Calculated properties

Calculations on Ti4FeRe3 in Im-3m with PET-OMAD-S (machine-learned potential) yield an αV/3 (300 K) of 6.965 ppm/K, a macroscopic Grüneisen parameter at 300 K of 1.649, an isobaric heat capacity at 300 K of 185.20 J/(mol K) and a S_298.15 of 230.40 J/(mol K). Calculations on rock-salt NbC in Fm-3m with PBEsol yield an αV/3 (300 K) of 5.632 ppm/K, a macroscopic Grüneisen parameter at 300 K of 1.938, an isobaric heat capacity at 300 K of 37.54 J/(mol K) and a S_298.15 of 35.14 J/(mol K). As measured, it has a linear thermal expansion coefficient of 6.6 10⁻⁶/K (298 K), a heat capacity of 8.92 cal/(mol K) (298 K) and a standard entropy of 8.38 cal/(mol K) (NaCl type, 298 K). With PBEsol, we obtain for ScNi in Pm-3m an αV/3 (300 K) of 12.25 ppm/K, a macroscopic Grüneisen parameter at 300 K of 1.667, an isobaric heat capacity at 300 K of 49.04 J/(mol K) and a S_298.15 of 69.24 J/(mol K). With LDA, we obtain for rock-salt ScSe in Fm-3m an αV/3 (300 K) of 12.98 ppm/K, a macroscopic Grüneisen parameter at 300 K of 1.860, an isobaric heat capacity at 300 K of 48.80 J/(mol K) and a S_298.15 of 67.34 J/(mol K). Calculations on beta-LiPb in Pm-3m with PBEsol yield an αV/3 (300 K) of 26.55 ppm/K, a macroscopic Grüneisen parameter at 300 K of 1.593, an isobaric heat capacity at 300 K of 49.14 J/(mol K) and a S_298.15 of 82.74 J/(mol K). Calculations on B1 scandium monoarsenide (ScAs) with LDA yield an αV/3 (300 K) of 10.21 ppm/K, a macroscopic Grüneisen parameter at 300 K of 1.527, an isobaric heat capacity at 300 K of 47.00 J/(mol K) and a S_298.15 of 57.04 J/(mol K). Calculations on HfGeO4 (hafnium germanate) in I4_1md with PET-OMAD-S (machine-learned potential) yield an αV/3 (300 K) of 5.204 ppm/K, a macroscopic Grüneisen parameter at 300 K of 1.131, an isobaric heat capacity at 300 K of 113.28 J/(mol K) and a S_298.15 of 112.38 J/(mol K). With PBEsol, we obtain for delta-niobium dihydride (NbH2) an αV/3 (300 K) of 4.286 ppm/K, a macroscopic Grüneisen parameter at 300 K of 1.196, an isobaric heat capacity at 300 K of 28.848 J/(mol K) and a S_298.15 of 33.87 J/(mol K). With PBEsol, we obtain for KH in Fm-3m (remark: doubtful) an αV/3 (300 K) of 34.18 ppm/K, a macroscopic Grüneisen parameter at 300 K of 1.099, an isobaric heat capacity at 300 K of 38.76 J/(mol K) and a S_298.15 of 49.74 J/(mol K). When it is measured, the linear thermal expansion coefficient is 36 10⁻⁶/K (300 to 673 K) and the heat capacity is 38 J/(mol K) (298 K). With PBE, we obtain for rock salt strontium monoxide (SrO) in Fm-3m an αV/3 (300 K) of 14.31 ppm/K, a macroscopic Grüneisen parameter at 300 K of 1.700, an isobaric heat capacity at 300 K of 46.26 J/(mol K) and a S_298.15 of 56.92 J/(mol K). Experimentally, it has a linear thermal expansion coefficient of 13.7 10⁻⁶/K (295 K, compiled room-temperature measurements), a Grüneisen parameter of 1.74, a heat capacity of 44.56 J/(mol K) (298 K) and a standard entropy of 54.4 J/(mol K) (298.15 K, evaluated compilation). Calculations on CsCl-type ruthenium monoaluminide (RuAl) with PET-OMAD-S (machine-learned potential) yield an αV/3 (300 K) of 8.288 ppm/K, a macroscopic Grüneisen parameter at 300 K of 1.817, an isobaric heat capacity at 300 K of 44.98 J/(mol K) and a S_298.15 of 50.68 J/(mol K). With PBEsol, we obtain for CuAu-ordered In0.5Ga0.5Sb an αV/3 (300 K) of 6.055 ppm/K, a macroscopic Grüneisen parameter at 300 K of 0.670, an isobaric heat capacity at 300 K of 48.20 J/(mol K) and a S_298.15 of 83.42 J/(mol K). Calculations on Y3Ag2Ir in P-3m1 with PBEsol yield an αV/3 (300 K) of 11.79 ppm/K, a macroscopic Grüneisen parameter at 300 K of 1.778, an isobaric heat capacity at 300 K of 151.44 J/(mol K) and a S_298.15 of 270.30 J/(mol K). Calculations on rock salt rubidium iodide (RbI) in Fm-3m with PET-OMAD-S (machine-learned potential) yield an αV/3 (300 K) of 44.58 ppm/K, a macroscopic Grüneisen parameter at 300 K of 1.700, an isobaric heat capacity at 300 K of 52.96 J/(mol K) and a S_298.15 of 120.52 J/(mol K). Experiment gives it a linear thermal expansion coefficient of 43.1 10⁻⁶/K (298 K), a Grüneisen parameter of 1.73 (298.15 K, thermodynamic), a heat capacity of 53.18 J/(mol K) (298 K) and a standard entropy of 118 J/(mol K) (298.15 K, evaluated compilation). With LDA, we obtain for zinc blende boron monoarsenide (BAs) an αV/3 (300 K) of 3.794 ppm/K, a macroscopic Grüneisen parameter at 300 K of 0.798, an isobaric heat capacity at 300 K of 34.02 J/(mol K) and a S_298.15 of 31.12 J/(mol K). As measured, it has a linear thermal expansion coefficient of 3.6 10⁻⁶/K (zinc blende, 300 K, single-crystal XRD plus neutron powder diffraction), a Grüneisen parameter of 0.82 (cubic), a heat capacity of 34 J/(mol K) (zincblende, 300 K) and a standard entropy of 31.5 J/(mol K) (298 K). With PBE, we obtain for face-centered cubic metallic lithium (Li) an αV/3 (300 K) of 38.25 ppm/K, a macroscopic Grüneisen parameter at 300 K of 0.852, an isobaric heat capacity at 300 K of 23.61 J/(mol K) and a S_298.15 of 26.79 J/(mol K). When Li (Im-3m) is measured, the linear thermal expansion coefficient is 45 10⁻⁶/K (298 K), the Grüneisen parameter is 0.81 and the standard entropy is 29.1 J/(mol K) (298.15 K, evaluated compilation). When Li (bcc, Im-3m) is measured, the heat capacity is 5.66 cal/(mol K) (293 K). With PET-OMAD-S (machine-learned potential), we obtain for Cu3Ir in Pm-3m an αV/3 (300 K) of 12.64 ppm/K, a macroscopic Grüneisen parameter at 300 K of 2.281, an isobaric heat capacity at 300 K of 96.84 J/(mol K) and a S_298.15 of 135.24 J/(mol K). With PBEsol, we obtain for alpha-calcium metal (Ca) an αV/3 (300 K) of 20.00 ppm/K, a macroscopic Grüneisen parameter at 300 K of 1.050, an isobaric heat capacity at 300 K of 25.60 J/(mol K) and a S_298.15 of 42.30 J/(mol K). In experiments on it, the linear thermal expansion coefficient is 22.3 10⁻⁶/K (α, 293 to 573 K), the Grüneisen parameter is 1.16 (from cV/beta extrapolated to 0 K), the heat capacity is 25.929 J/(mol K) (Crystal I, 298.15 K) and the standard entropy is 41.6 J/(mol K) (298.15 K). Calculations on ordered KLiTe0.75S0.25 in I4mm with PET-OMAD-S (machine-learned potential) yield an αV/3 (300 K) of 28.32 ppm/K, a macroscopic Grüneisen parameter at 300 K of 1.151, an isobaric heat capacity at 300 K of 72.00 J/(mol K) and a S_298.15 of 110.43 J/(mol K). With PET-OMAD-S (machine-learned potential), we obtain for ordered ZnTe0.5Se0.5 in P-4m2 an αV/3 (300 K) of 7.800 ppm/K, a macroscopic Grüneisen parameter at 300 K of 0.817, an isobaric heat capacity at 300 K of 48.04 J/(mol K) and a S_298.15 of 77.94 J/(mol K). With PBEsol, we obtain for B3 aluminium arsenide (AlAs) an αV/3 (300 K) of 3.894 ppm/K, a macroscopic Grüneisen parameter at 300 K of 0.529, an isobaric heat capacity at 300 K of 44.22 J/(mol K) and a S_298.15 of 55.32 J/(mol K). As measured, AlAs (F-43m) has a linear thermal expansion coefficient of 4.28 10⁻⁶/K (300 K, handbook value), a Grüneisen parameter of 0.66 (high-temperature value, thermal expansion), a heat capacity of 10.95 cal/(mol K) (298 K) and a standard entropy of 60.2 J/(mol K) (cubic, 298 K). Calculations on Ca2TeSe in P4/mmm with PET-OMAD-S (machine-learned potential) yield an αV/3 (300 K) of 13.47 ppm/K, a macroscopic Grüneisen parameter at 300 K of 1.312, an isobaric heat capacity at 300 K of 97.52 J/(mol K) and a S_298.15 of 154.84 J/(mol K). With PET-OMAD-S (machine-learned potential), we obtain for SrAl4 in Fmmm an αV/3 (300 K) of 18.01 ppm/K, a macroscopic Grüneisen parameter at 300 K of 1.593, an isobaric heat capacity at 300 K of 117.35 J/(mol K) and a S_298.15 of 152.45 J/(mol K). With PBEsol, we obtain for Sc2Al5Rh in I4/mmm an αV/3 (300 K) of 13.00 ppm/K, a macroscopic Grüneisen parameter at 300 K of 1.852, an isobaric heat capacity at 300 K of 185.44 J/(mol K) and a S_298.15 of 210.08 J/(mol K).